DFT results

Crystal & Space group & Case & experiment & Functional & Remark & Calculated VBM–CBM gap [eV] \\
\hline
rock-salt MgSe & Fm-3m & at 6 GPa & MgSe (zincblende, F-43m) at ambient pressure: band gap 4.0 eV & PBE0 & - & 3.5 \\
ZnNbN & Pm & - & - & r²SCAN & - & 0.0 \\
Nb2VSe4 & C2/m & (010) surface, 3.4 Å film & - & LDA & not the ground state & 0.0 \\
MoW₃N₄ & Amm2 & - & - & HSE03+SOC & - & 0.0 \\
Ba₃MgGe₂O₈ & P3̄ & - & - & HSE & - & 5.7 \\
NiRuSe₄ & P2₁/c & - & - & HSE & - & 0.8 \\
LaMgZn10 & Pmmm & - & - & r²SCAN & - & 0.0 \\
BaCa₃S₄ & Cmmm & - & - & HSEsol & - & 3.1 \\
Ca₇SCl₁₂ & R3̄ & - & - & HSE & - & 6.1 \\
SrRhCl6 & R-3m & - & - & BEEF-vdW & - & 0.0 \\
Ca₆Se₄S & C2 & - & - & SCAN0 & - & 1.7 \\
mixed-valence perovskite CsAuBr₃ & - & - & optical gap 1.6 eV (distorted perovskite, optical reflectivity) & WC & - & 0.6 \\
Y₃IrAl₃SnGe & P6̄ & +1.5% uniaxial strain along [11-20], other dimensions held & - & r²SCAN & - & 0.0 \\
Ru₄Ga₃B₂ & P4/mmm & - & - & r²SCAN & - & 0.0 \\
RbTe2O6 & Fd-3m & - & - & HSE & - & 0.0 \\
C₁₆H₂₀Co₃N₁₄O₁₂ & P1̄ & - & - & HSE & - & 2.7 \\
Ag16Sn7MoSe8S15Cl & P1 & - & - & HSE & - & 0.5 \\
NaTiVS₃ & Cmcm & - & - & r²SCAN & - & 0.0 \\
CuSnSb & F4̄3m & - & - & GGA-PBEsol & - & 0.0 \\
lithium oxide (Li₂O) & P4₂/mnm & +3% biaxial strain in the (001) plane, other dimensions held & unstrained Li2O (Fm-3m): optical gap 6.6 eV (optical absorption) & LDA & - & 3.2 \\
AgMnScBr₆ & P3̄1c & - & - & r2SCAN+U+rVV10 & - & 2.5 \\
TiPt₂S₂Se₄ & P3m1 & -1.5% biaxial strain in the (0001) plane, other dimensions held & - & r2SCAN-L & - & 0.0 \\
LaLu(BO₃)₂ & R3̄ & - & - & HSE & - & 6.8 \\
NaLiSc₂Hf₄S₁₂ & Cm & - & - & HSE & - & 2.2 \\